HSE06 run on LiBe(SO4)F (Cc) finished: calculated lowest direct bandgap = 8.96 eV
PBE run on cubic BP finished: calculated Eg = 1.36 eV [experiment: band gap = 2.0 eV (300 K)]
PET-OMAD-S (machine-learned potential) run on MgSiO3 ilmenite, at 6 gigapascals (remark: without LO-TO splitting) finished: highest phonon wavenumber at q = 0 (without LO–TO splitting) = 803 cm⁻¹ [experiment: MgSiO3 (R-3) at ambient pressure: highest zone-centre phonon = 802 cm⁻¹ (powder, 293 K, Raman spectroscopy)]
RPBE run on (0 1 0) Co2Ni3Al4 surface (C2/m) finished: RPBE adsorption energy of H = -0.37 eV, E_ads of CH3 (RPBE) = 0.97 eV, ΔE(*H) − ΔE(*CH3) (GGA-RPBE) = -1.34 eV
r2SCAN+U run on CsSrI3 (Imma), no spin finished: E_form = -1.90 eV atom⁻¹
PBEsol run on Zr2TiS4 (C2/m) (remark: the magnetic order is undecided) finished: magnetic moment = 0.08 μB per atom
LDA run on chloromagnesite (MgCl2), freestanding sheet, 2-layer stack finished: cleavage energy = 0.17 J/m^2
PBE run on HfZrCO (P4/mmm) finished: V/N = 12.3 Å3/atom
PBE run on In2GaAlO6 (P-6m2), +2% biaxial strain parallel to (0001), zero out-of-plane strain finished: lowest zone-center optical phonon frequency (negative if imaginary) = 84.03 cm⁻¹
r2SCAN+rVV10 run on Tl3SbS4 (P-1) finished: m*_DOS,e = 0.62 m₀, effective electron mass mn* in the direction of lowest mass = 0.30 m₀, effective electron mass mn* in the direction of largest mass = 0.59 m₀, vertical energy gap from the conduction band edge to the next band up = 0.46 eV, density of states effective mass of holes mdh = 2.51 m₀, effective hole mass mh* along the direction of smallest mass = 0.59 m₀
r2SCAN run on Li2IrCu (Pmmm) (remark: the magnetic order is undecided) finished: maximum atomic magnetic moment μ_max = 0.25 μ_B, magnetisation μ0M = 0.06 T, abs((N_↑ − N_↓)/(N_↑ + N_↓)) at EF = 7 %, energy of the lowest non-ferromagnetic order relative to the ferromagnetic state = 0.0 meV per magnetic atom
r2SCAN, of the electrons alone, at long wavelengths run on LuHfO3F (P-1) finished: refraction index = 1.953, refractive index anisotropy (Δn) = 0.089